Formula; Symmetry; System; measured; Functional; Remark; Result
L12 LaPd3; Pm-3m; -3.6% biaxial strain in the (001) plane, other dimensions held; -; DFT-PBEsol; doubtful; D(E) averaged from about 0.2 eV below to about 0.2 eV above E_F 0.233 states/eV per atom
FeO; P4_2/mmc; -; FeO (Fm-3m): ordered moment = 4.03 μB (for Fe, for the composition Fe₀.₉₉O, at 8 K, by neutron diffraction, on a powder); DFT-PBE; not the ground state; "D(E) averaged from about 0.2 eV below to about 0.2 eV above E_F 0.948 states/eV per atom; Fermi velocity averaged over the Fermi surface 1.821 10⁵ m/s; spin polarization near the Fermi level -61.89 %; maximum site-projected spin moment 1.962 μB"
CuGaSTe; Pm; -; -; r2SCAN+D3(BJ); -; D(E) averaged from about 0.2 eV below to about 0.2 eV above E_F 0.451 states/eV per atom
FeBr2; -; sheet, two layers, turned 180°, Br over a deeper Br; -; rev-vdW-DF2; -; "D(E) averaged from about 0.2 eV below to about 0.2 eV above E_F 0.951 states/eV per atom; spin polarization near the Fermi level -100 %; maximum site-projected spin moment 3.452 μB"